Computed values

With DFT-PBE, we obtain for barium monogermanide in Cmcm, #63 (at the lattice parameters of BaSi) a density of states within about 0.2 eV of the Fermi level of 0.359 states/eV per atom and a mean Fermi velocity of 3.474 10⁵ m/s.

Calculations on Bi1 I4 Na1 O12 in P1, #1 with DFT-PBE yield a density of 4.97 g/cm³ and a cohesive energy of 3.14 eV/atom.

Calculations on Te6 Th1 Zr1 in Pm, #6 with r2SCAN+rVV10 yield a calculated least direct gap of 0.35 eV.

Calculations on ammonium bromide in P-43m, #215 with DFT-HSE06 yield a calculated least direct gap of 5.53 eV.

As measured, ZnSe (F-43m) has a volume of 22.55 Å³/atom (diffraction). With DFT-r2SCAN, we obtain for zincblende zinc monoselenide in F-43m, #216 a volume of 22.7 Å³ per atom.

With PBEsol+U+V (U and V by linear response), we obtain for Br4 Fe2 O1 in P-1, #2 (element: Fe) a band gap by PBEsol+U+V of 1.95 eV.

With DFT-PBEsol, we obtain for Mo2RhAl5 in P4/mmm a resistivity at 300 K of 66.8 μΩ cm.

With DFT-r2SCAN, we obtain for Ca1 Gd1 Mg6 in Fm-3m, #225 a largest atomic moment of 7.74 μB, a magnetisation of 0.48 T, a size of the spin polarisation at Fermi level of 62 % and a lead of parallel spins over the best other order of 187.9 meV per magnetic atom.

Calculations on Bi1 Fe1 V1 in F-43m, #216 with PET-OMat-S (machine-learned potential) yield a volume of 17.4 Å³ per atom.

With r2SCAN, from the Fermi surface, we obtain for Y5Ir2 in C2/c a mean plasma frequency of 1.76 eV.

Calculations on half-Heusler HfIrSb in F-43m, #216 with DD-r2SCANH with spin-orbit coupling yield an excess of the least direct gap over the band gap by DD-r2SCANH of 0.00 eV.

Calculations on carborundum in P-6m2, #187 (uniaxially strained by +2% along [1-100]) with r2SCAN+rVV10 yield a lowest optical phonon at the zone centre (negative if imaginary) of 59.78 cm⁻¹.

With DFT (LDA), we obtain for MgZnO2 in P3m1 (+1% biaxial strain in the (11-20) plane) a lowest optical phonon at the zone centre (negative if imaginary) of 124.3 cm⁻¹.

With HSE06@PBE, we obtain for the (11-20) surface of ordered GeS0.5Te0.5 in R3m, #160 (d_slab = 4.0 Å) a surface electron affinity of 3.73 eV.

With SCAN, we obtain for a sheet of MoSe2 (+1% uniaxial strain along a shortest lattice vector) (remark: without LO-TO splitting) a top optical phonon of 353 cm⁻¹.

Calculations on As2 O3 Se2 Sr2 in C2/c, #15 with DFT-HSE06 yield a calculated least direct gap of 3.22 eV.

Calculations on a two-dimensional structure of ordered InSe0.5S0.5 in P3m1, #156 (4L) with PET-OMat-S+D3(BJ) (machine-learned potential) yield a cleavage energy of 0.34 J/m².

Calculations on Ba1 C4 Cd1 Cu2 N4 in P4/mmm, #123 with DFT-r2SCAN yield a density of 3.34 g/cm³, a cohesive energy of 5.09 eV/atom and a states at Fermi level of 0.041 per eV per atom.

With DFT-HSE06, we obtain for Al1 Cu1 Li2 P2 in I-42d, #122 a calculated least direct gap of 1.54 eV.

With DFT-PBEsol, we obtain for Ge1 O6 Si2 in C2, #5 an energy of formation of -2.45 eV per atom.

With r2SCAN+rVV10, we obtain for K4 P2 Zn1 in R-3m, #166 a calculated Kane energy of the transition across the least direct gap of 0.00 eV.

With DFT-PBEsol, we obtain for SrGa2O4 in Cc a mean distance from the Sr site to its 3 nearest neighbours of 2.531 Å.

With PET-OMAD-S (machine-learned potential), we obtain for Sc2YN3 in I4/mmm an energy of formation of -1.96 eV per atom.

Calculations on BaIn2Br4 in Pmn21 with r2SCAN+rVV10 yield a net moment of 0.00 μB per atom.